CdZn4Te4S (Imm2), at 300 K | r²SCAN+rVV10 | frequency below which heat is carried in 100 nm grains (50%) 45 cm-1 | frequency below which heat is carried in 100 nm grains (90%) 94 cm-1
SnGeSi<sub>4</sub> (P3m1), ε_[0001] = +1.6%, uniaxial | PET-MAD-S 1.6 (machine-learned potential) | lowest optical phonon at the zone centre (negative if imaginary) 38.91 cm⁻¹
tetragonal Sn(100)/cubic CaO(100) | r²SCAN+rVV10 (remark: this method failed a lab check: work of separation) | work of separation 0.607 J/m²
CaTa<sub>2</sub>O(P<sub>4</sub>O<sub>13</sub>)(P<sub>2</sub>O<sub>7</sub>) (C2/m), substitutional La impurity at the Ca site | r²SCAN with HSE06 band edges (remark: further charges may be stable) | zero phonon line (hole capture at charge 0) 3.85 eV | relaxation energy (hole capture at charge 0) 0.85 eV | mean phonon energy (hole capture at charge 0) 123 meV | lower bound on the Huang Rhys factor (hole capture at charge 0) 6.9 | classical barrier to nonradiative capture (hole capture at charge 0) 2.64 eV | emission peak if radiative (hole capture at charge 0) 3.00 eV
ZrMn<sub>2</sub>O<sub>6</sub> (P-31m) | r²SCAN+rVV10 (remark: not the ground state) | volume 10 Å³ per atom
La<sub>6</sub>CrGe<sub>2</sub>S<sub>14</sub> (P1) | HSE06 | calculated least direct gap 1.90 eV
AgBiCuO<sub>4</sub> (Imma) | r²SCAN+U | volume 14 Å³ per atom
monoclinic ScAl<sub>3</sub>N<sub>4</sub>(010)/hexagonal WN(0001), which rearranged | r²SCAN+rVV10 (remark: an idealized interface; this method failed its lab check) | inverse interface capacitance with frozen ions -0.9 m²/F | added equivalent oxide thickness with frozen ions -0.3 Å
LaZrGe (I4/mmm) | r2SCAN | mean Bader basin volume (La) 26.8 Å³ | mean Bader basin volume (Zr) 20.0 Å³ | mean Bader basin volume (Ge) 31.2 Å³
BaSe2S (P-421m), -1% uniaxial strain along [100] | r2SCAN | calculated band gap 1.3 eV
GeP<sub>2</sub>S<sub>6</sub> (R3) | r²SCAN+rVV10 | barrier to sliding 1.29 meV/Å² | barrier to sliding, at the harder gap if there are two 1.29 meV/Å²
rutile VO2 (P42/mnm) | r²SCAN+U | bulk modulus 264 GPa [lab value: VO2 (monoclinic M1, P21/c): bulk modulus = 194 GPa (single crystal, 300 K, single-crystal XRD equation of state)]
CaRuGe3 (I4mm) | r2SCAN | reflectance (450 nm) 48 % | reflectance (550 nm) 55 % | reflectance (633 nm) 60 % | reflectance (650 nm) 62 %
Pt<sub>2</sub>InSn (Pmmn) | r2SCAN | states at the Fermi level per eV per atom of its element (Pt 5d) 0.19 | states at the Fermi level per eV per atom of its element (In 5s) 0.070 | states at the Fermi level per eV per atom of its element (In 5p) 0.33 | states at the Fermi level per eV per atom of its element (Sn 5s) 0.068 | states at the Fermi level per eV per atom of its element (Sn 5p) 0.40
BaIn<sub>2</sub>Sn<sub>3</sub> (C2/m) | r2SCAN | states at Fermi level with spin-orbit coupling 0.42 per eV per atom
glassy Zr<sub>0.3333</sub>O<sub>0.6667</sub>, Fe interstitial, site average | HSE06 (remark: this method missed its lab check; a learned potential made the glass) | vertical level above valence band (charge +2 to +1) 4.64 eV | vertical level below conduction band (charge +2 to +1) 0.62 eV | vertical level above valence band (charge +1 to +2) 2.54 eV | vertical level below conduction band (charge +1 to +2) 2.67 eV | vertical level above valence band (charge 0 to +1) 3.61 eV | vertical level below conduction band (charge 0 to +1) 1.65 eV
La5Pt2In4 (Pbam) | r2SCAN | states at the Fermi level per eV per atom of its element (La 5d) 0.79 | states at the Fermi level per eV per atom of its element (La 4f) 0.094 | states at the Fermi level per eV per atom of its element (Pt 5d) 0.11 | states at the Fermi level per eV per atom of its element (In 5s) 0.030 | states at the Fermi level per eV per atom of its element (In 5p) 0.42
HfPb2GeO8 (Cmm2) | PBEsol (remark: doubtful: the gap is so narrow that the bands may be inverted) | hole mass (harmonic mean over directions) 1.761 m_e
LaSb<sub>3</sub>Te<sub>6</sub> (P2<sub>1</sub>/m), substitutional F impurity at the Te site, 2e site, x = 0.6, y = 0.25, z = 0.92, in the growth limit that most favours the defect | r²SCAN+rVV10 with HSE06 band edges | formation energy with Fermi level in mid gap 1.44 eV
Ca<sub>2</sub>PtFeN (P4/mmm) | PBEsol+DMFT | largest lasting moment of a d shell in the paramagnet 3.049 μB | largest instantaneous moment of a d shell 3.181 μB
K<sub>3</sub>BP<sub>2</sub> (C2/c), hole-type charge carriers | r²SCAN + SOC | Seebeck coefficient at 900 K (doping 1e+18 per cm³) 759 μV/K | Seebeck coefficient at 900 K (doping 1e+19 per cm³) 561 μV/K | Seebeck coefficient at 900 K (doping 1e+20 per cm³) 364 μV/K | Seebeck coefficient at 900 K (doping 1e+21 per cm³) 174 μV/K
ScRh<sub>3</sub>Ga<sub>2</sub>(100) slab (Cmmm) | r2SCAN | work function 4.4 eV
RbSbSeS (P-1) | r²SCAN+rVV10 | field gradient Vzz (Rb) 3.35 ×10²¹ V/m² | field gradient's asymmetry (Rb) 0.12 | quadrupole coupling size (Rb) 10.8 MHz | highest NQR line (Rb) 5.42 MHz | field gradient Vzz (Sb) -23.9 ×10²¹ V/m² | field gradient's asymmetry (Sb) 0.73
half-Heusler TaIrGe | r2SCAN | hole mass (harmonic mean over directions) 0.642 m_e